Simulation summary

AgGa5Se4S4 (P-42m)
functional: r2SCAN shifted to the HSE06 gap
n(0): 2.48
high-frequency dielectric constant ε_∞: 6.15
optical constant n at 589 nm: 2.69
optical anisotropy Δn in the long-wavelength limit: 0.040
optical birefringence at 589 nm: 0.045
direct absorption onset at α = 1 μm⁻¹: 1.93 eV

Ca3Mn2Si4O14 (C2/c, No. 15)
functional: r2SCAN+U shifted to the HSE06 gap
n(0): 1.75
high-frequency dielectric constant ε_∞: 3.06
optical constant n at 589 nm: 1.78
optical anisotropy Δn in the long-wavelength limit: 0.065
optical birefringence at 589 nm: 0.075
Abbe number (ν_d): 39

B2O3 (P212121)
functional: r2SCAN shifted to the HSE06 gap
n(0): 1.69
high-frequency dielectric constant ε_∞: 2.87
optical constant n at 589 nm: 1.70
optical anisotropy Δn in the long-wavelength limit: 0.006
optical birefringence at 589 nm: 0.007
Abbe number (ν_d): 120
experiment: B2O3 (amorphous): refractive index = 1.485 (at 589 nm); B2O3 (hexagonal, P3121): size of the birefringence = 0.033

C8H12I2 (C2/c, No. 15)
functional: r2SCAN+rVV10 shifted to the HSE06 gap
n(0): 1.84
high-frequency dielectric constant ε_∞: 3.39
optical constant n at 589 nm: 1.90
optical anisotropy Δn in the long-wavelength limit: 0.121
optical birefringence at 589 nm: 0.147
Abbe number (ν_d): 20

K2PdBr4 (P4/mmm, No. 123)
functional: r2SCAN+rVV10 shifted to the HSE06 gap
n(0): 1.83
high-frequency dielectric constant ε_∞: 3.36
optical constant n at 589 nm: 1.90
optical anisotropy Δn in the long-wavelength limit: 0.268
optical birefringence at 589 nm: 0.332
direct absorption onset at α = 1 μm⁻¹: 3.48 eV

Na2TlScBr6 (R3, No. 146)
functional: r2SCAN+rVV10 shifted to the HSE06 gap
n(0): 1.88
high-frequency dielectric constant ε_∞: 3.55
optical constant n at 589 nm: 1.95
optical anisotropy Δn in the long-wavelength limit: 0.004
optical birefringence at 589 nm: 0.003
Abbe number (ν_d): 20

C22H18CoN2O10 (P-1, No. 2)
functional: r2SCAN+rVV10 shifted to the HSE06 gap
n(0): 1.83
high-frequency dielectric constant ε_∞: 3.36
optical constant n at 589 nm: 1.90
optical anisotropy Δn in the long-wavelength limit: 0.471
optical birefringence at 589 nm: 0.580
Abbe number (ν_d): 13

NaSbSeS (R3m, No. 160)
functional: r2SCAN shifted to the HSE06 gap
n(0): 3.23
high-frequency dielectric constant ε_∞: 10.4
optical constant n at 589 nm: 4.06
optical anisotropy Δn in the long-wavelength limit: 0.361
optical birefringence at 589 nm: 0.979
direct absorption onset at α = 1 μm⁻¹: 1.87 eV

LiPH2Se2 (C2/m)
functional: r2SCAN+rVV10 shifted to the HSE06 gap
n(0): 2.14
high-frequency dielectric constant ε_∞: 4.56
optical constant n at 589 nm: 2.23
optical anisotropy Δn in the long-wavelength limit: 0.380
optical birefringence at 589 nm: 0.435
direct absorption onset at α = 1 μm⁻¹: 3.19 eV

Ag3ReCl2F6 (C2/m)
functional: r2SCAN shifted to the HSE06 gap
n(0): 1.94
high-frequency dielectric constant ε_∞: 3.75
optical constant n at 589 nm: 1.96
optical anisotropy Δn in the long-wavelength limit: 0.233
optical birefringence at 589 nm: 0.621
direct absorption onset at α = 1 μm⁻¹: 1.48 eV

DyAg5F8 (I-4)
functional: r2SCAN shifted to the HSE06 gap
n(0): 1.79
high-frequency dielectric constant ε_∞: 3.19
optical constant n at 589 nm: 1.82
optical anisotropy Δn in the long-wavelength limit: 0.005
optical birefringence at 589 nm: 0.010
direct absorption onset at α = 1 μm⁻¹: 3.28 eV

ordered K0.875Li0.125Si (Pa-3, No. 205)
functional: r2SCAN shifted to the HSE06 gap
n(0): 2.58
high-frequency dielectric constant ε_∞: 6.67
optical constant n at 589 nm: 3.09
direct absorption onset at α = 1 μm⁻¹: 2.36 eV
calculated absorption onset relative to the band gap: 0.05 eV
direct absorption onset at α = 10 μm⁻¹: 2.45 eV

BaZnB2O5 (C2, No. 5)
functional: r2SCAN shifted to the HSE06 gap
n(0): 1.67
high-frequency dielectric constant ε_∞: 2.78
optical constant n at 589 nm: 1.68
optical anisotropy Δn in the long-wavelength limit: 0.073
optical birefringence at 589 nm: 0.077
Abbe number (ν_d): 63

NaLiNpO4 (Imma, No. 74)
functional: r2SCAN shifted to the HSE06 gap
n(0): 1.90
high-frequency dielectric constant ε_∞: 3.60
optical constant n at 589 nm: 1.94
optical anisotropy Δn in the long-wavelength limit: 0.286
optical birefringence at 589 nm: 0.321
Abbe number (ν_d): 29

NiSO4 (Cmcm, No. 63)
functional: r2SCAN+U shifted to the HSE06 gap
n(0): 1.73
high-frequency dielectric constant ε_∞: 3.00
optical constant n at 589 nm: 1.75
optical anisotropy Δn in the long-wavelength limit: 0.027
optical birefringence at 589 nm: 0.027
Abbe number (ν_d): 58
experiment: refractive index = 1.695 (powder, at 589 nm, least principal value, grain immersion in white light)

Na2CaCeSe4 (P2/m)
functional: r2SCAN+rVV10 shifted to the HSE06 gap
n(0): 2.41
high-frequency dielectric constant ε_∞: 5.80
optical constant n at 589 nm: 2.83
optical anisotropy Δn in the long-wavelength limit: 0.219
optical birefringence at 589 nm: 0.414
direct absorption onset at α = 1 μm⁻¹: 2.14 eV